crystal; space group; system; measured; theory; remark; calculated band gap [eV]
Ca2 O8 Sn3; C2/m; [010] axis strained uniaxially by +1%; -; DD-r2SCANH; -; 5.73
Cs2NaScSb2; Ibam; -; -; r2SCAN+rVV10; -; 1.31
Hg7 S3 Se1 Te3; R3m; cell parameters taken from Cd7S3SeTe3; -; r2SCAN0+SOC; doubtful: the k-mesh, or the interpolation on it, may be too coarse; 0.41
wurtzite GaP; P63mc; -; GaP (P63mc): band gap 2.19 eV (nanostructure, film, 10 K, photoluminescence excitation); GW (G₀W₀@HSE06); -; 2.48
Cs2CuPdO4; Amm2; -; -; DFT-HSE06; -; 1.57
C14H40Si6; P-1; -; -; r2SCAN+rVV10; -; 5.18
LiAgMnCl4; Imma; -; -; DFT-HSE06; -; 4.37
SrFeCoSi2; I-4m2; +1.5% biaxial strain in the (001) plane; -; DFT-HSE06; -; 0.00
beta-K2CO3; -; -; -; DFT-HSE06; -; 5.79
Fe10 Ni1 O16; C2221; -; -; r2SCAN+U; -; 2.07
Mo2 O6 Sn1; P21/c; -; -; r2SCAN+U; -; 0.42
As1 K1 Zn1; P-6m2; -; -; DFT-HSE06; -; 1.13
In2IBr; P-1; -; -; HSE06+D3(BJ); doubtful: it relaxed to a cell whose proportions differ from the given one's by over 8%; 0.23
Co1 Ga1 Pt1 Ti1; I-4m2; at 4 gigapascals; -; DFT (LDA); -; 0.00
Mo1 O2; R3m; -; -; r2SCAN+U+rVV10; -; 0.53
ZnNbVO6; Cm; -; -; DFT-r2SCAN; -; 2.52
C4H16Cl4N2O2Pd; P21/c; -; -; DFT-HSE06; -; 3.57
Hg3AsS4Br; P63mc; on the r2SCAN structure; optical gap 2.43 eV (taken as an indirect gap, at room temperature, from a Tauc plot of absorption, on a single crystal); HSE06 with spin-orbit coupling; -; 2.36
Ba1 N2 Pb2; P-3m1; -; -; HISS+SOC; -; 1.41
F6 H6 Hf1 O2; C2/c; -; -; DFT-HSE06; -; 9.62
ScMgPt; Cmcm; -; -; DFT-r2SCAN; -; 0.00
As1 Ni2 Si1; Pmn21; -; -; DFT-r2SCAN; -; 0.00
Co2Sn13; P-1; -; -; DFT-HSE06; -; 0.00
Ba2 O6 Sb1 Zr1; R3; -; -; DFT-HSE06; -; 3.18
Cr1 Ta4; R-3m; -; -; HSE03; -; 0.00
O6 Pb1 Sn2 Zr1; P4mm; -; -; HSE12; -; 3.03
Al2 As1 In3 N2 P2; Pm; -; -; SG4; -; 0.00
Cr2 Cu5 O10; P-1; -; -; DFT-r2SCAN; -; 0.00
Cl1 O1 Yb1; R-3m; -; -; rVV10; doubtful: two programs disagree under rVV10; 0.00
HfZrTi2C2N2; C2/m; -; -; DFT-HSE06; -; 0.00
Na2 O3 Si1; Cmc21; -; -; evGW0@r2SCAN; -; 7.23
F6 Ge1 H10 N4; P21/c; -; -; DFT-HSE06; -; 6.99